First-principles data

With an estimate of Ce³⁺'s light (r²SCAN+U ΔSCF and a learned potential's force constants), we obtain for BaSr2SiO5 (space group I4/mcm) a Ce(III) luminescence Stokes shift (est.) of 0.43 eV and an estimated spectral width of each of the two luminescence bands of trivalent cerium at room temperature of 266 meV.
With r2SCAN, we obtain for In1 O8 P2 Sr1 (space group No. 12) an EFG Vzz (Sr) of -8.94 ×10²¹ V/m², a quadrupole asymmetry parameter for strontium of 0.45, an unsigned quadrupole coupling constant (QCC) of Sr of 65.9 MHz, a maximum strontium nuclear quadrupole resonance (NQR) frequency of 10.8 MHz, an EFG Vzz (In) of -4.13 ×10²¹ V/m² and a quadrupole asymmetry parameter for indium of 0.98.
With r²SCAN+rVV10, we obtain for Ir3Si (001) on Ca3VN3 (100) (remark: this method failed a lab check: work of separation) an interfacial work of separation of 1.81 J/m^2.
Calculations on amorphous Zr81Y19 oxide with r²SCAN+rVV10 (remark: a learned potential made the glass) yield a harmonic vibrational heat capacity per unit mass at 100 K of 0.179 J/g·K, a harmonic vibrational heat capacity per unit mass at 150 K of 0.281 J/g·K, a harmonic vibrational heat capacity per unit mass at 200 K of 0.360 J/g·K, a harmonic vibrational heat capacity per unit mass at 250 K of 0.417 J/g·K, a harmonic vibrational heat capacity per unit mass at room temperature of 0.458 J/g·K and a harmonic vibrational heat capacity per unit mass at 400 K of 0.509 J/g·K.
Calculations on 1L-GeS/Cr (110) with r²SCAN+rVV10 (remark: the sheet didn't stay whole) yield an unrelaxed W_sep of 5.17 J/m^2, a work function Φ of the contact of 5.18 eV and a vacuum level with the sheet relative to that without it of 0.528 eV.
With r2SCAN, we obtain for Cs1 P2 S7 V1 (space group No. 5) an EFG Vzz (Cs) of 5.25 ×10²¹ V/m², a quadrupole asymmetry parameter for cesium of 0.55, an unsigned quadrupole coupling constant (QCC) of Cs of 0.436 MHz, a maximum cesium nuclear quadrupole resonance (NQR) frequency of 0.090 MHz, an EFG Vzz (V) of -7.57 ×10²¹ V/m² and a quadrupole asymmetry parameter for vanadium of 0.21.
With r²SCAN+rVV10, we obtain for La0.76Ba0.18Hf0.06O1.44 glass (remark: a learned potential made the glass) a k_min(300 K) in the Cahill-Pohl model of 0.62 W/m·K, a κ_min (Cahill-Pohl, high-T limit) of 0.65 W/m·K, a longitudinal sound velocity of 4.00 km/s and a transverse speed of sound of 2.04 km/s.
Calculations on Ca4 In1 Zn1 (space group No. 123) with PBEsol yield a frequency of the lowest Γ-point optical mode (negative values denote imaginary frequencies) of 50.23 cm⁻¹, a phonon contribution to the basal-plane electrical resistivity at room temperature of 36.17 μΩ·cm, a phonon-limited resistivity along the c axis at room temperature of 25.98 μΩ·cm, an electron-phonon coupling constant λ of 0.429 and an electronic mean free path at room temperature of 6.247 nm.
Calculations on Fe1 Ge1 (space group No. 71) with r2SCAN yield a mass per unit volume of 7.37 g/cc, an atomisation energy per atom of 4.27 eV atom⁻¹ and a DOS at EF of 0.428 per eV per atom.
With optB88-vdW, we obtain for Pd5 Rh1 (010) (space group No. 65) (thickness t = 17.4 Å) an electronic DOS in a window of about ±0.2 eV centered on the Fermi energy of 2.043 states/eV per atom.
With PET-OMat-S (machine-learned potential), we obtain for Hf1 O8 Sr1 V2 (space group No. 12) (remark: without LO-TO splitting) a highest-frequency Γ mode without LO–TO splitting of 940 cm⁻¹.
With r²SCAN+rVV10, we obtain for HfSiS (001) on LiH (100) (remark: this method failed a lab check: work of separation) an interfacial work of separation of 0.286 J/m^2.
Calculations on Co1 Ni2 P1 Zr1 (space group No. 59) with r²SCAN+rVV10 yield a calculated VBM–CBM gap of 0.00 eV.
Calculations on Bi2 Ni3 (space group No. 72) with r2SCAN yield a λ_dip (reflectance) of 410 nm and a dip reflectance of 41 %.
With r²SCAN with HSE06 band edges, we obtain for interstitial H in LaGeBO5 (space group P31) (remark: further charges may be stable) a (+/-) charge transition level above the VBM of 3.49 eV and a (+/-) charge transition level below the CBM of 2.60 eV.
With r2SCAN, we obtain for Zr4Al2CN (space group P-3m1) an EFG Vzz (Al) of -5.14 ×10²¹ V/m², a quadrupole asymmetry parameter for aluminum of 0.00, an unsigned quadrupole coupling constant (QCC) of Al of 18.2 MHz, a maximum aluminum nuclear quadrupole resonance (NQR) frequency of 5.47 MHz, an EFG Vzz (C) of 0.31 ×10²¹ V/m² and a quadrupole asymmetry parameter for carbon of 0.00.
Calculations on LaRhCuGa2 (space group P4/nmm) with r2SCAN yield an occupation n_3d per Cu atom of 9.7, an EF-referenced center of mass of the occupied Cu 3d partial DOS of -3.36 eV, an occupation n_4s per Ga atom of 1.2, an EF-referenced center of mass of the occupied Ga 4s partial DOS of -6.50 eV, an occupation n_4p per Ga atom of 2.2 and an EF-referenced center of mass of the occupied Ga 4p partial DOS of -2.66 eV.
Calculations on P2 S8 Sr3 (space group No. 164) with r2SCAN yield an in-plane (ab) electron effective mass of 0.41 m_0 and an electron effective mass along [001] of 1.1 m_0.
Calculations on Ge2 Nb2 Ti1 (space group No. 127) with r2SCAN yield a mean Bader basin volume V_Bader of Ti of 11.7 Å^3, a mean Bader basin volume V_Bader of Nb of 16.4 Å^3 and a mean Bader basin volume V_Bader of Ge of 18.8 Å^3.
With r2SCAN, we obtain for Al4As3Sb (space group R3m) (-1% uniaxial strain along [0001]) a CBM effective mass of 0.32 m_0.
With r²SCAN+U, we obtain for double perovskite Y2NiMnO6 (10-1) (O termination above O and O, from the bulk band edges) a surface IP of 6.03 eV.
With r2SCAN, we obtain for Ba1 Cu1 S2 (space group No. 129) an imaginary part of the interband dielectric function at 3 eV of 1.6 and an imaginary part of the interband dielectric function at 5 eV of 8.4.
With r2SCAN, we obtain for B1 Cs1 O11 S3 (space group No. 14) a rate of change of the band gap with pressure of 107 meV/GPa, a calculated dE_g/d ln V of -1.28 eV, a calculated hydrostatic deformation potential of the lowest direct gap (dE/d ln V) of -1.05 eV and a bulk modulus B of 12.0 GPa.
With r2SCAN, we obtain for Hf2 Rh3 Sc1 (space group No. 123) a color coordinate L* of 69, a CIELAB a* of 12, a b* value of 10 and a CIELAB chroma of 16.
Calculations on AmOCl (space group P4/nmm) with PBEsol+U yield an εs of 16.9.
With r²SCAN+U, we obtain for Ca3Mn2Ge3O12 (space group I41/a) (at 300 K) an a-axis phonon thermal conductivity κph of 3.3 W/m·K, a b-axis lattice thermal conductivity of 3.3 W/m·K and a lattice thermal conductivity κl in the c direction of 2.6 W/m·K.
Calculations on In2Ga3Al3Sb8 (space group P3m1) with PET-OMat-S (machine-learned potential) (remark: without LO-TO splitting) yield a highest-frequency Γ mode without LO–TO splitting of 304 cm⁻¹.
With HSE06, we obtain for a defect pair of Mg at the Hf position and an interstitial Li atom in monoclinic HfO2 (space group No. 14) (remark: the host may rearrange around Mg_Hf–Li_i(+1); shallow levels aren't counted) a highest stable charge state of 1 e.
With r²SCAN+rVV10, we obtain for Ge1 Ni1 Ta2 (010) (space group No. 11) (thickness t = 5.4 Å) an E_surf of 2.83 J/m^2.
Calculations on In4 Pd15 Pt1 (space group No. 123) with r2SCAN yield a reflectance at a wavelength of 450 nm of 61 %, a reflectance at a wavelength of 550 nm of 64 %, a reflectance at a wavelength of 633 nm of 61 % and a reflectance at a wavelength of 650 nm of 61 %.
With PBEsol, we obtain for Ru1 Y1 Zn1 (space group No. 187) a volume per atom of 18.6 A^3/atom.
With r2SCAN, we obtain for Ca3(BO3)P (space group P63/mmc) a volume per atom of 16.4 A^3/atom.